tetragonal SrRuGa(101) (space group P4/nmm, tetragonal), 3.8 Å film by HSEsol -> work function 2.96 eV
tetragonal Sr2IrO4(101) (space group I4/mmm, tetragonal), outermost layer half a layer of O, subsurface Sr by r2SCAN -> work function 2.91 eV
2H-NbSe2(0001), outermost layer Se, subsurface Nb by r2SCAN+rVV10 -> work function 5.63 eV; vs lab value: NbSe2 (P63/mmc): work function = 5.9 eV
CaS2O6, Na substituting for Ca in a sheet, 1 in 4 by PBEsol -> work function 7.96 eV
hexagonal ThAu2(10-11) (space group P6/mmm, hexagonal), outermost layer Au, subsurface Th by r2SCAN -> work function 3.59 eV
monoclinic Y6P5As(010) (space group C2/m, monoclinic), 6.0 Å film by GAM -> work function 3.78 eV
PtHg2 (space group P4/mmm), (111) surface, ending in PtHg2 over PtHg2 by r2SCAN -> work function 4.50 eV
CoTe3 (space group P21/c), (100) surface by r2SCAN+rVV10 -> work function 4.94 eV